Simulation summary

We ran PBEsol on Sn2Cd3SSe4 (space group Imm2, no. 44) and found that its hole conductivity effective mass (directional harmonic mean) is 0.840 mₑ.

When AlGa3Se6 (space group P1, no. 1) is calculated with rSCAN (remark: doubtful), the hole conductivity effective mass (directional harmonic mean) is 0.618 mₑ.

When Al3N2P (space group Cmc2_1, no. 36) (fixed Ga3N2P cell) is calculated with SCAN+rVV10 (remark: doubtful), the hole conductivity effective mass (directional harmonic mean) is 2.224 mₑ.

We ran OFR2 on Cd3GeS3Te (space group Amm2, no. 38) and found that its hole conductivity effective mass (directional harmonic mean) is 0.681 mₑ and its median energy of optical transitions is 4.049 eV.

When HfSeHBr (space group R3m) is calculated with r2SCAN+SOC, the hole conductivity effective mass (directional harmonic mean) is 0.665 mₑ.

When MnO2 (space group I4/m, no. 87) is calculated with PBEsol (remark: not the ground state), the hole conductivity effective mass (directional harmonic mean) is 6.237 mₑ and the maximum spin magnetic moment on a single atom is 2.764 μB. Measurements on MnO2 (P42/mnm) find an ordered moment of 2.34 μB (for Mn).

When CdGaAlSTe3 (space group P1, no. 1) is calculated with TM, the hole conductivity effective mass (directional harmonic mean) is 0.377 mₑ.

We ran r2SCAN+D3(BJ) on C10H24Cu2N4O8 (space group P-1) (remark: not the ground state; doubtful) and found that its hole conductivity effective mass (directional harmonic mean) is 3.448 mₑ.

We ran HLE16 on Rb2KTlI4 (space group P2/m, no. 10) (remark: doubtful) and found that its hole conductivity effective mass (directional harmonic mean) is 2.808 mₑ.

When CuIn3P2Te2 (space group P-4m2, no. 115) is calculated with r²SCAN (remark: doubtful: the gap is so narrow that the bands may be inverted), the hole conductivity effective mass (directional harmonic mean) is 0.117 mₑ.

We ran LDA on MgCd3Te2SSe (space group Pm, no. 6) and found that its hole conductivity effective mass (directional harmonic mean) is 0.259 mₑ and its enthalpy of mixing ΔH_mix from the Pm end members MgCd3S3Se and MgCd3Te3Se is -2.253 meV atom⁻¹.

When NbS2H (space group R3m, no. 160) is calculated with optB88-vdW, the hole conductivity effective mass (directional harmonic mean) is 0.910 mₑ.

When V2Se3SH2 (space group Cm, no. 8) is calculated with LDA, the hole conductivity effective mass (directional harmonic mean) is 1.636 mₑ.

We ran PBEsol on Cs2LiScCl6 (space group Fm-3m, no. 225) (remark: doubtful) and found that its hole conductivity effective mass (directional harmonic mean) is 1.405 mₑ.

We ran PBEsol on Ca2Li2SeTeF2 (space group P4mm, no. 99) (remark: doubtful) and found that its hole conductivity effective mass (directional harmonic mean) is 0.602 mₑ.

We ran r²SCAN on BaSnN2 (space group I-42d) and found that its hole conductivity effective mass (directional harmonic mean) is 1.360 mₑ.

We ran r²SCAN on CaInO2Cl (space group C2/m, no. 12) (remark: doubtful) and found that its hole conductivity effective mass (directional harmonic mean) is 3.692 mₑ.

When KNiO6I (space group P312, no. 149) (+2.4% [0001] uniaxial strain) is calculated with PBEsol (remark: doubtful), the hole conductivity effective mass (directional harmonic mean) is 4.470 mₑ.

We ran r²SCAN on LiLa2NbO6 (space group P21/c) (+1% uniaxial strain along [001], other dimensions held) (remark: doubtful) and found that its hole conductivity effective mass (directional harmonic mean) is 2.615 mₑ.

We ran PBEsol on MgAg2SiS4 (space group I-4, no. 82) and found that its hole conductivity effective mass (directional harmonic mean) is 1.097 mₑ, its polycrystalline shear modulus in the Voigt-Reuss-Hill approximation is 17.77 GPa, its Young's modulus E in the Hill approximation is 49.00 GPa, its second-order elastic constant C11 is 83.28 GPa and its second-order elastic constant C12 is 59.39 GPa.

When In2S2Se (space group Immm, no. 71) is calculated with r²SCAN (remark: doubtful), the hole conductivity effective mass (directional harmonic mean) is 1.088 mₑ.

When Cs2SnCl5I (space group I4mm, no. 107) is calculated with r²SCAN, the hole conductivity effective mass (directional harmonic mean) is 1.171 mₑ.

When InNbF8 (space group Amm2, no. 38) is calculated with r2SCAN+D3(BJ) (remark: doubtful), the hole conductivity effective mass (directional harmonic mean) is 2.776 mₑ.

When InAl3PSb3 (space group R3m, no. 160) is calculated with PBEsol+D3(BJ), the hole conductivity effective mass (directional harmonic mean) is 0.164 mₑ.